Task: estimate the r2SCAN result for the Ti-Co-Al compound Ti₂CoAl₃ (space group P6₃/mmc).
Answer: magnetic moment 0.46 μB/atom

Task: estimate the PBEsol result for Co4Ni3Ga (space group I4/mmm) (+0.5% biaxial strain in the (001) plane).
Answer: magnetic moment 0.89 μB/atom

Q: What does r2SCAN give for Sr2CaSbO6 (space group C2/m)?
A: The magnetic moment is 0.10 μB/atom.

Task: estimate the r2SCAN result for Rb₃PuNb₂O₈ (rubidium plutonium niobium oxide) (space group P3̄m1).
Answer: magnetic moment 0.36 μB/atom

Q: What does r2SCAN give for the Cr-Co-Ga compound CrCo₅Ga₄ (space group P4/mmm)?
A: The magnetic moment is 0.41 μB/atom.

Q: What does r2SCAN give for PdAuH (palladium gold hydride) (space group P4/mmm)?
A: The magnetic moment is 0.00 μB/atom.

Q: What does r2SCAN+rVV10 give for Mn₄Nb₂O₉ (manganese niobium oxide) (space group P3̄c1) (remark: in its own antiferromagnetic order)?
A: The magnetic moment is 0.00 μB/atom.

Task: estimate the r2SCAN+rVV10 result for Cs₃Bi₂Ta₃O₁₂ (cesium bismuth tantalum oxide) (space group C2/m).
Answer: magnetic moment 0.00 μB/atom

Task: estimate the r2SCAN+rVV10 result for Ag₂RhSiSe₅ (space group P2₁).
Answer: magnetic moment 0.00 μB/atom

Task: estimate the r2SCAN result for CeCrOS2 (space group C2/m).
Answer: magnetic moment 0.80 μB/atom

Task: estimate the r2SCAN result for the Mg-Fe-Rh compound MgFe₃Rh₄ (space group R3̄m).
Answer: magnetic moment 1.71 μB/atom

Q: What does r2SCAN give for ScCo₂B₂C (space group I4/mmm)?
A: The magnetic moment is 0.00 μB/atom.

Q: What does r2SCAN+rVV10 give for the (100) perovskite NaCoF₃ surface (5.6 Å slab) (remark: not the ground state)?
A: The magnetic moment is 0.60 μB/atom.

Q: What does r2SCAN+U+rVV10 give for TlPbVBr₆ (thallium lead vanadium bromide) (space group P312)?
A: The magnetic moment is 0.22 μB/atom.

Task: estimate the r2SCAN result for the Ta-W-Fe compound Ta₆WFe₅ (space group Cmmm).
Answer: magnetic moment 0.37 μB/atom

Task: estimate the r2SCAN result for K3Sb (space group P63/mmc).
Answer: magnetic moment 0.00 μB/atom

Task: estimate the HSE06 result for CuMg2AlS4 (space group I-42m).
Answer: magnetic moment 0.00 μB/atom

Task: estimate the PBEsol+SOC result for ScInGaCrO6 (space group R3).
Answer: magnetic moment 0.30 μB/atom

Q: What does r2SCAN give for the V-Cr compound V₄Cr (space group R3̄m)?
A: The magnetic moment is 0.28 μB/atom.

Q: What does r2SCAN+rVV10 give for KBeP (potassium beryllium phosphide) (space group Pnma)?
A: The magnetic moment is 0.00 μB/atom.

Q: What does r2SCAN+rVV10 give for Ag₃NbS₄ (silver niobium sulfide) (space group P4̄3m)?
A: The magnetic moment is 0.00 μB/atom.

Q: What does r2SCAN+U+rVV10 give for CaCu₂O₃ (calcium copper oxide) (space group Pmmn)?
A: The magnetic moment is 0.00 μB/atom.

Task: estimate the r2SCAN result for beta-RbCrCl3 (space group C2/m).
Answer: magnetic moment 0.80 μB/atom

Q: What does r2SCAN give for the (110) facet of GdCrO₄ (gadolinium chromium oxide) (space group I4₁/amd) (10.1 Å slab)?
A: The magnetic moment is 1.33 μB/atom.

Task: estimate the r2SCAN result for the Zr-Co-Au compound Zr₄CoAu (space group P4/mmm).
Answer: magnetic moment 0.00 μB/atom

Q: What does HSE06 give for CdVO₃ (cadmium vanadium oxide) (space group Cmcm)?
A: The magnetic moment is 0.20 μB/atom.
As measured, CdVO3 (Pnma) has a net moment of 0.2 μB/atom (roughly, at 2 K, by SQUID magnetometry, on a polycrystal).

Q: What does r2SCAN give for Zn₂BeSe₃ (zinc beryllium selenide) (space group Cc)?
A: The magnetic moment is 0.00 μB/atom.

Q: What does r2SCAN+rVV10 give for Mo₃PN₄ (space group R3m)?
A: The magnetic moment is 0.01 μB/atom.

Task: estimate the CAM-B3LYP result for LiFe₂IO₆ (space group R3).
Answer: magnetic moment 0.00 μB/atom

Q: What does r2SCAN give for Ru2ZnAl (space group Fm-3m) (remark: the magnetic order is undecided)?
A: The magnetic moment is 0.29 μB/atom.

Task: estimate the HSE06 result for the (001) facet of Gd₂CoAl₄Ge₂ (gadolinium cobalt aluminum germanide) (space group I4/mmm) (9.7 Å slab).
Answer: magnetic moment 1.63 μB/atom

Q: What does r2SCAN give for Ti2ZnSb3 (space group P-4m2) (remark: the magnetic order is undecided)?
A: The magnetic moment is 0.00 μB/atom.